- Na3Sr3GaP4 (P63mc, Z = 2, diffraction): unit cell volume (measured) 560.8 Å³, or 25.49 Å³ per atom
- Ba4Fe2S4I5 (I4/m, 30 atoms per cell, 153 K, diffraction): unit cell volume (measured) 970.3 Å³, or 32.34 Å³ per atom
- GaGeTe (rhombohedral, R-3m, hexagonal axes, Z = 6): unit cell volume (measured) 492.2 Å³, or 27.34 Å³ per atom
- SrTiO3 (Pm-3m, Z = 1, neutron powder diffraction): unit cell volume (measured) 59.5 Å³, or 11.90 Å³ per atom
- BaAl2O4 (hexagonal, P63, 56 atoms per cell, powder): unit cell volume (measured) 831.2 Å³, or 14.84 Å³ per atom
- FeI2 (CdI2 type, P-3m1, 3 atoms per cell): unit cell volume (measured) 95.99 Å³, or 32.00 Å³ per atom
- Na3BS3 (C2/c, Z = 4, diffraction): unit cell volume (measured) 585.3 Å³, or 20.90 Å³ per atom
- EuGe (Cmcm, Z = 4, powder, diffraction): unit cell volume (measured) 217.7 Å³, or 27.22 Å³ per atom